First-principles data

* KNaCu2Br4 (potassium sodium copper bromide) (I222): PET-OMat-S (machine-learned potential) (remark: without LO-TO splitting) highest zone-center phonon 293 cm-1
* CoCrN2 (P63mc), on the lattice of CoMoN2: PET-OMat-S (machine-learned potential) (remark: without LO-TO splitting) highest zone-center phonon 618 cm-1
* ferroelectric LiNbO3 (R3c), -2% biaxial strain in the (0001) plane: DFT-PBEsol (remark: without LO-TO splitting) highest zone-center phonon 884 cm-1 [measured: unstrained LiNbO3 (R-3): highest zone-centre phonon = 738 cm⁻¹ (powder, Raman scattering)]
* Cu2C5NH4SCl (Pc): DFT-r2SCAN (remark: without LO-TO splitting) highest zone-center phonon 3185 cm-1
* caesium niobate (CsNbO3) (R3m), cell parameters taken from TlNbO3: MACE-MPA-0 (machine-learned potential) (remark: without LO-TO splitting) highest zone-center phonon 581 cm-1
* Ba3PbO4 (barium lead oxide) (Cmmm): DFT (LDA) (remark: without LO-TO splitting) highest zone-center phonon 403 cm-1
* Ta3TiC2Ge2 (P3m1): PET-MAD-S 1.6 (machine-learned potential) (remark: without LO-TO splitting) highest zone-center phonon 575 cm-1
* La2GaZn2Ge (P-6m2): DFT-PBEsol (remark: without LO-TO splitting) highest zone-center phonon 235 cm-1
* Al2PSb (R3m), uniaxial [0001] strain of +0.75%: DFT-r2SCAN (remark: without LO-TO splitting) highest zone-center phonon 431 cm-1
* CsRb2AsF6 (R3): DFT-r2SCAN (remark: without LO-TO splitting) highest zone-center phonon 497 cm-1
* In6P3NSb2 (P3m1): PET-OMat-S (machine-learned potential) (remark: without LO-TO splitting) highest zone-center phonon 476 cm-1
* CsAgAsCl6 (C2), uniaxial [001] strain of +1%: HSE03 (remark: without LO-TO splitting) highest zone-center phonon 321 cm-1